DFT results

Calculations on a Sc3WO7(011) slab in C2221 (outermost layer 3 O, subsurface 2 O) with r²SCAN+U yield an avg. surface energy γs of 0.76 J/m^2 and a tensile surface stress averaged over both faces and all in-plane directions of 3.3 N/m.
Calculations on CB electrons in zirconium triselenide in P21/m with r²SCAN with spin–orbit coupling (remark: The undoped crystal's own electrons and holes change the coefficient by 10 μV/K or more up to 10¹⁸ per cm³ at 600 K and up to 10¹⁹ at 900 K, and the second set's often at heavier doping and lower temperature too. Those values hang on the gap, and on giving electrons and holes the same relaxation time. r2SCAN usually makes a gap too narrow. HSE06 gives these bands a gap of 0.93 eV) yield a S at carrier concentration 1e+18 cm⁻³ and T = 600 K of -499 μV K⁻¹, a S at carrier concentration 1e+19 cm⁻³ and T = 600 K of -448 μV K⁻¹, a S at carrier concentration 1e+20 cm⁻³ and T = 600 K of -255 μV K⁻¹ and a S at carrier concentration 1e+21 cm⁻³ and T = 600 K of -95 μV K⁻¹.
With DFT-r2SCAN, we obtain for BaVSeS2 in Amm2 a minimum V–S interatomic distance of 2.33 Å, a minimum V–Se interatomic distance of 2.55 Å and a minimum Ba–S interatomic distance of 3.36 Å.
Calculations on MnCoSn in Pmmn with DFT-r2SCAN yield a formation energy of 0.0 eV per atom.
With r²SCAN+U, we obtain for Ac4Al3VO12 in Im-3m a hole effective density of states (Nv) at 300 K of 1.4e+21 cm^-3, a valence-band separation Ev1 − Ev2 within the VBM spin channel of 0.00 eV and a splitting between the highest spin-up and highest spin-down valence states of 1.74 eV.
Calculations on MnOs2Al3 in Cmmm with AM05 yield a DOS within ~0.4 eV of EF of 0.552 states/eV per atom and a largest local magnetic moment (spin contribution) of 2.889 Bohr magnetons.
Calculations on Dy on In's site in CuAu-ordered CuInS2 in P-4m2 (in the growth that favours it most) with r²SCAN with HSE06 band edges yield an E_form at the VBM (q = 0) of 0.93 eV.
Calculations on Pt3Cu5 in R-3m with DFT-PBEsol (remark: doubtful) yield a DOS within ~0.2 eV of EF of 0.471 states/eV per atom.
Calculations on Sr3Fe2TiO9 in P-3m1 with r²SCAN+U yield a mean Bader atomic volume of strontium of 15.2 Å3, a mean Bader atomic volume of iron of 6.7 Å3, a mean Bader atomic volume of titanium of 6.6 Å3 and a mean Bader atomic volume of oxygen of 12.0 Å3.
With DFT-r2SCAN, we obtain for perovskite NdRhO3 a V/N of 12 Å^3/atom. When it is measured, the volume is 12.01 Å³/atom (294 K, diffraction).
Calculations on InSe(0001) [P-6m2] on Zn3Mo2O9(001) with r²SCAN+rVV10 yield a W_sep of 0.34 J/m^2, a smallest cross-interface atomic separation of 2.81 Å and an interfacial dipole shift of -0.62 eV.
With r²SCAN with spin–orbit coupling, we obtain for Y3Mg2CrS8 in R-3m a magnetic anisotropy energy density of 0.0096 MJ/m³ and a MCA energy of 0.019 meV per magnetic atom.
With r²SCAN+rVV10, we obtain for Ti2GaN(10-11) on B4C(010) a smallest cross-interface atomic separation of 1.53 Å.
Calculations on FeCoAlSi in F-43m with DFT-HSE06 yield a calculated energy gap of 0.0 eV.
With DFT-r2SCAN, we obtain for BiAlRuO6 in P42nm an Al quadrupolar coupling magnitude of 4.10 MHz, a position of the highest-frequency peak in the aluminum NQR spectrum of 1.22 MHz, a Vzz at the Ru nucleus of 13.4 ×10²¹ V/m², an asymmetry parameter η of the Ru EFG tensor of 0.01, a Ru quadrupolar coupling magnitude of 150 MHz and a position of the highest-frequency peak in the ruthenium NQR spectrum of 44.9 MHz.
With r²SCAN+U, we obtain for AlCrSnO6 in P42nm a total magnetic moment per atom of 0.1 μB/atom.
With r²SCAN+rVV10, we obtain for C30H24CdN4O8 in P-1 a K/μ of 2.53, a longitudinal sound velocity of 3.95 km s⁻¹, a transverse speed of sound of 2.01 km s⁻¹, an average speed of sound of 2.25 km s⁻¹, a θ_Debye of 314 K and a minimal lattice thermal conductivity (k_min) of 0.97 W m-1 K-1.
Calculations on a vacant Mg site (Vac_{Mg}) in MgCdZn2Te4 in I-42m with r²SCAN+rVV10 with HSE06 band edges (remark: further charges may be stable) yield a (+2/0) thermodynamic transition level above the valence band edge of 0.07 eV, a (+2/0) thermodynamic transition level below the conduction band edge of 2.16 eV, a (-1/-2) thermodynamic transition level above the valence band edge of 0.84 eV and a (-1/-2) thermodynamic transition level below the conduction band edge of 1.40 eV.
Calculations on ReMoO6 in P4/mmm with SevenNet-l3i5 (machine-learned potential) yield a lowest optical phonon frequency at Γ (imaginary shown as negative) of -189.2 cm-1.
With r²SCAN+rVV10 with HSE06 band edges, we obtain for C at the P position (C_{P}) in ordered InAs0.5P0.5 in P-4m2 (optimal growth conditions for forming the defect) an E_form (EF at midgap) of 2.55 eV.
With r²SCAN+U, we obtain for Ba3FeGe5O14 in C2 a conduction-band density-of-states effective mass of 0.40 mₑ, a CB effective density of states at 300 K of 6.4e+18 cm^-3, a spacing of the two lowest conduction bands in the spin channel of the CBM of 1.66 eV, an absolute energy difference between the majority- and minority-spin conduction band edges of 0.00 eV, an effective mass of a hole (m*h) of 13 mₑ and a hole DOS mass mdh of 7.3 mₑ.
Calculations on the (001) surface of SrAu2SiTe4 in I222 (ending in 2 Te over SrAu2Si) with r²SCAN+rVV10 yield a direction-averaged surface stress (tensile positive) of 0.6 N/m.
With DFT-r2SCAN, we obtain for Ti5VGa6 in Immm a V/N of 15 Å^3/atom.
Calculations on MgIn2Se2Te2 in C2 (-3.6% biaxial strain in the (001) plane) with SevenNet-0 (machine-learned potential) yield a V/N of 32 Å^3/atom.